Calculated properties

r²SCANh gives In8Al23BiP32 (P-42m, no. 111) an average volume per atom of 21.9 Å3/atom.

r²SCAN+U predicts that LiScVCl6 (P-31c) has an average volume per atom of 22.2 Å3/atom.

DFT (LDA) gives MgScTiCSn (Pmmm, no. 47) an average volume per atom of 15.9 Å3/atom.

MS0 gives BC8 silicon an average volume per atom of 18.2 Å3/atom. In experiments on Si (Ia-3), the volume is 18.26 Å³/atom (diffraction).

DFT-r2SCAN predicts that Ti2MoZn (Fm-3m) has an average volume per atom of 15.5 Å3/atom.

r²SCAN+rVV10 predicts that CaLa2Bi3 (Immm, no. 71) has an average volume per atom of 35.7 Å3/atom.

DFT-r2SCAN predicts that ZnCd2C3N6 (C2/m) (-1% biaxial strain in the (010) plane) has an average volume per atom of 12.2 Å3/atom.

r²SCAN+U gives NaIn2UCl6 (R3) an average volume per atom of 31.4 Å3/atom.

r²SCAN+rVV10 gives C18H24Br4I2S8 (C2/m, no. 12) an average volume per atom of 13.7 Å3/atom.

DFT-HSE06 gives LiZnBO3 (Cc, no. 9) an average volume per atom of 9.9 Å3/atom.

DFT-PBEsol gives ZrAuAl (P63/mmc, no. 194) (uniaxial [11-20] strain of -3%) an average volume per atom of 17.9 Å3/atom.

DFT-r2SCAN predicts that SrAu10Al2 (Fmmm, no. 69) has an average volume per atom of 19.0 Å3/atom.

DFT-r2SCAN gives CsK2NaGe2Si2 (Pnma, no. 62) an average volume per atom of 33.0 Å3/atom.

r²SCAN+rVV10 gives ordered ZnTe0.5Se0.5 (R3m, no. 160) an average volume per atom of 25.2 Å3/atom.

DFT-r2SCAN gives CdSnGe2As4 (I-4, no. 82) an average volume per atom of 26.7 Å3/atom.

DFT-PBEsol predicts that ZnBi2 (P-3m1, no. 164) has an average volume per atom of 26.6 Å3/atom.

rev-vdW-DF2 predicts that Ca2CdAs2 (Cmc21, no. 36) has an average volume per atom of 25.3 Å3/atom. In experiments on it, the volume is 25.44 Å³/atom (296 K, diffraction).

r²SCAN+U+rVV10 gives Cs2KMn2Cl7 (I4/mmm, no. 139) an average volume per atom of 28.5 Å3/atom.

r²SCAN+rVV10 predicts that AgBi2GaO5 (P-1, no. 2) has an average volume per atom of 15.6 Å3/atom.

MACE-MPA-0 (machine-learned potential) gives TaNiP (Pnma, no. 62) an average volume per atom of 13.0 Å3/atom.

r²SCAN+rVV10 predicts that Rb2KAmCl6 (R-3m, no. 166) has an average volume per atom of 36.0 Å3/atom.

r²SCAN+rVV10 predicts that Rb(NH3)2Cl (Ibam) has an average volume per atom of 11.8 Å3/atom.

r²SCAN+rVV10 gives CuSiS2Se (C2/m, no. 12) (+1.2% isotropic strain within the (001) plane) an average volume per atom of 20.9 Å3/atom.

DFT-r2SCAN predicts that YFe6Sn6 (Immm, no. 71) has an average volume per atom of 17.5 Å3/atom. Experiment gives YFe6Sn6 (Cmcm) a volume of 17.15 Å³/atom (diffraction).

vdW-DF3-opt1 predicts that cubic sodium antimonide (uniaxial [001] strain of -1%) has an average volume per atom of 25.5 Å3/atom. Experiment gives unstrained Na3Sb (P63/mmc) a volume of 29.48 Å³/atom (diffraction).

DFT-r2SCAN predicts that LiAs3O8 (C2/m, no. 12) (-3% isotropic strain within the (001) plane) has an average volume per atom of 11.1 Å3/atom.

DFT-r2SCAN gives YZrS (P4/nmm) an average volume per atom of 22.7 Å3/atom.

rev-vdW-DF2 predicts that Ti5WIn2 (I4/mmm) has an average volume per atom of 17.5 Å3/atom.

DFT-r2SCAN gives La5IrGe2 (Pnma, no. 62) an average volume per atom of 29.3 Å3/atom.

DFT-r2SCAN gives HfRhSn (P-62c, no. 190) an average volume per atom of 18.6 Å3/atom.

r²SCAN+rVV10 gives arsenic monoxide (P3m1, no. 156) an average volume per atom of 22.5 Å3/atom.

HSE06+D3 gives hafnium triselenide (P21/m, no. 11) an average volume per atom of 22.3 Å3/atom.